Computed values

formula & symmetry & system & observed & theory & result \\
\hline
monoclinic GaNi4V & C2/m, #12 & - & - & r²SCAN & modulus of rigidity (G) 78.4 GPa; modulus of elasticity 209 GPa; lateral contraction ratio ν 0.33; ρ 8.72 g cm⁻³; bulk modulus 209 GPa; universal elastic anisotropy (A_U) 1.3 \\
rhombohedral TiBaP2 & R-3m, #166 & - & - & r²SCAN & modulus of rigidity (G) 41 GPa; modulus of elasticity 105 GPa \\
hexagonal Pb3Zr5S & P63/mcm, #193 & - & - & r²SCAN & modulus of rigidity (G) 64 GPa; modulus of elasticity 162 GPa \\
monoclinic C4H6NiO6 & P21/c, #14 & - & - & r2SCAN+U+rVV10 & modulus of rigidity (G) 16.7 GPa; modulus of elasticity 37.4 GPa; lateral contraction ratio ν 0.12; ρ 2.38 g cm⁻³; bulk modulus 11.4 GPa; universal elastic anisotropy (A_U) 5.7 \\
monoclinic Al8Cr2Mo & C2/m, #12 & NM calculation & - & r²SCAN & modulus of rigidity (G) 106 GPa; modulus of elasticity 257 GPa \\
tetragonal NbTaCu6Te8 & P-4m2, #115 & - & - & r²SCAN & modulus of rigidity (G) 23 GPa; modulus of elasticity 57 GPa \\
orthorhombic MoNb11 & Cmmm, #65 & - & - & r²SCAN & modulus of rigidity (G) 20.5 GPa; modulus of elasticity 59.2 GPa; lateral contraction ratio ν 0.45; ρ 8.70 g cm⁻³; bulk modulus 181 GPa; universal elastic anisotropy (A_U) 6.9 \\
rhombohedral barium stannate & R-3, #148 & - & BaSnO3 (Pm-3m): Young's modulus = 244 GPa (powder, ultrasonic pulse-echo), Poisson's ratio = 0.221 (polycrystal, 95% dense, ultrasonic pulse-echo), density = 7.24 g/cm³; BaSnO3 (cubic, Pm-3m): shear modulus = 99.9 GPa (ceramic, 298 K, about 95% dense), bulk modulus = 146 GPa (ceramic) & r²SCAN & modulus of rigidity (G) 39.8 GPa; modulus of elasticity 106 GPa; lateral contraction ratio ν 0.33; ρ 6.24 g cm⁻³; bulk modulus 98.8 GPa; universal elastic anisotropy (A_U) 1.1 \\